First-principles data

Formula  Space group  Case  Functional  Remark  Result  experiment
Rb2BaCdAs2  No. 26  -  HSE06 hybrid DFT  -  calculated minimum direct band gap 0.81 eV; bandgap calculated with spin–orbit coupling (SOC) 0.74 eV  -
CdIn2GeN4  No. 121  -  HSE06+D3  -  calculated minimum direct band gap 1.30 eV; bandgap calculated with spin–orbit coupling (SOC) 1.30 eV; ρ 7.04 g/cm^3; E_hull (compound itself excluded from the hull) 35 meV atom⁻¹  -
PdHfF6  No. 225  -  HSE06 hybrid DFT  -  calculated minimum direct band gap 4.64 eV  -
Ag3InTiS4  No. 215  -  HSE06 hybrid DFT  -  calculated minimum direct band gap 2.81 eV; bandgap calculated with spin–orbit coupling (SOC) 2.37 eV  -
Be4CdPo4Te  I-4  -  HSE06 hybrid DFT  -  calculated minimum direct band gap 2.19 eV; bandgap calculated with spin–orbit coupling (SOC) 1.44 eV  -
CmPO4  No. 14  -  HSE06 hybrid DFT  -  calculated minimum direct band gap 7.01 eV; bandgap calculated with spin–orbit coupling (SOC) 6.27 eV  -
RbPr(CO3)2  No. 15  -  HSE06 hybrid DFT  4f levels left out  calculated minimum direct band gap 5.98 eV  -
Y2MgNiO6  No. 14  -  HSE06 hybrid DFT  -  calculated minimum direct band gap 3.13 eV; bandgap calculated with spin–orbit coupling (SOC) 2.98 eV  -
AgCo(SO4)2  C2/m  -  HSE06 hybrid DFT  -  calculated minimum direct band gap 1.15 eV  -
Ba3MgRe2N6  No. 164  -  r2SCAN meta-GGA  -  calculated minimum direct band gap 1.49 eV; bandgap calculated with spin–orbit coupling (SOC) 1.43 eV  -
MgHg2Te3  No. 44  -  r2SCANh  -  calculated minimum direct band gap 1.05 eV; bandgap calculated with spin–orbit coupling (SOC) 0.80 eV; ρ 6.47 g/cm^3; E_hull (compound itself excluded from the hull) 11 meV atom⁻¹  -
Y2Sc4Se9  No. 165  -  HSE06 hybrid DFT  -  calculated minimum direct band gap 2.39 eV; bandgap calculated with spin–orbit coupling (SOC) 2.15 eV; calculated minimum direct band gap with spin-orbit coupling 2.27 eV  -
La2Si3O9  No. 176  -  PBE0  -  calculated minimum direct band gap 7.21 eV; ρ 4.07 g/cm^3; E_hull (compound itself excluded from the hull) 35 meV atom⁻¹  -
In(HF2)F2  No. 15  -  HSE06 hybrid DFT  -  calculated minimum direct band gap 6.65 eV; bandgap calculated with spin–orbit coupling (SOC) 6.65 eV  -
Tl3CuNb2Se12  No. 14  -  revPBE  it relaxed far from the starting structure  calculated minimum direct band gap 1.26 eV  -
YAg2AsSe4  P2/m  -  r2SCAN meta-GGA  -  calculated minimum direct band gap 0.29 eV  -
rock-salt MgSe  Fm-3m  -  HSE06 hybrid DFT  -  calculated minimum direct band gap 3.59 eV  MgSe (zincblende, F-43m): band gap = 4.0 eV
Sr2CuGaO3S  No. 129  -  HSE06 hybrid DFT  -  calculated minimum direct band gap 2.06 eV; bandgap calculated with spin–orbit coupling (SOC) 2.06 eV  band gap = 2.43 eV (powder, diffuse reflectance)
NaSbP2S6  No. 4  -  HSE06 hybrid DFT  -  calculated minimum direct band gap 3.03 eV  -
Li2DySbS4  P2/m  -  HSE06 hybrid DFT  4f levels left out  calculated minimum direct band gap 2.43 eV; bandgap calculated with spin–orbit coupling (SOC) 1.95 eV; calculated minimum direct band gap with spin-orbit coupling 2.38 eV  -
MnAl2Se3S  No. 1  -  GW (G0W0@r2SCAN)  -  calculated minimum direct band gap 4.12 eV; bandgap calculated with spin–orbit coupling (SOC) 4.07 eV; QP renormalization factor Z_VBM 0.77; CBM quasiparticle weight Z 0.76  -
CoFeAlO4  No. 76  -  HSE06 hybrid DFT  -  calculated minimum direct band gap 2.92 eV  -
zinc indium telluride  No. 82  on the r2SCAN+rVV10 structure  PBE0  -  calculated minimum direct band gap 2.33 eV  smallest direct gap = 1.87 eV (reflectivity)
AlTiTaO6  No. 163  -  r2SCAN meta-GGA  -  calculated minimum direct band gap 3.07 eV; bandgap calculated with spin–orbit coupling (SOC) 2.86 eV  -